Within DFT-PBEsol, Cs2KInCl4 (space group Cm, No. 8) (remark: without LO-TO splitting) is found to have a highest Γ-point phonon frequency of 147 cm^-1.
Within PBEsol+U, Y4MgCr3O12 (space group P-1) (remark: without LO-TO splitting) is found to have a highest Γ-point phonon frequency of 683 cm^-1.
Within r2SCAN+rVV10, SiNF (space group Pmn2_1, No. 31) (remark: without LO-TO splitting) is found to have a highest Γ-point phonon frequency of 1028 cm^-1.
Within MEAM (force field), MnFe5Ni2 (space group I4/mmm, No. 139) (remark: without LO-TO splitting) is found to have a highest Γ-point phonon frequency of 284 cm^-1.
Within PET-MAD-S 1.6 (machine-learned potential), C49 HfGe2 (biaxially strained by +0.75% in the (001) plane) (remark: without LO-TO splitting) is found to have a highest Γ-point phonon frequency of 240 cm^-1.
alpha-Li2IrO3 (space group C2/m) was studied in rVV10 (remark: without LO-TO splitting), where its highest Γ-point phonon frequency equals 575 cm^-1. When Li2IrO3 (C2/m) is measured, the highest zone-centre phonon is 640 cm⁻¹ (powder, micro-Raman).
LiLu2TaO6 (space group P2_1/c, No. 14) was studied in MACE-MPA-0 (machine-learned potential) (remark: without LO-TO splitting), where its highest Γ-point phonon frequency equals 735 cm^-1.
Within DFT-r2SCAN, ZnGaON (space group Pca2_1, No. 29) (remark: without LO-TO splitting) is found to have a highest Γ-point phonon frequency of 709 cm^-1.
Within DFT-HSE06, FeP (space group I4_1md, No. 109) (remark: doubtful; without LO-TO splitting) is found to have a highest Γ-point phonon frequency of 395 cm^-1.
Within DFT-r2SCAN, Ba4RhO6 (space group R-3c, No. 167) (remark: without LO-TO splitting) is found to have a highest Γ-point phonon frequency of 508 cm^-1.
Within DFT-PBEsol, Ba2Cu2Cd2S5 (space group C2/m, No. 12) (remark: without LO-TO splitting) is found to have a highest Γ-point phonon frequency of 298 cm^-1.
monoclinic wolframite ScNbO4 was studied in DFT-HSE06 (remark: without LO-TO splitting), where its highest Γ-point phonon frequency equals 837 cm^-1.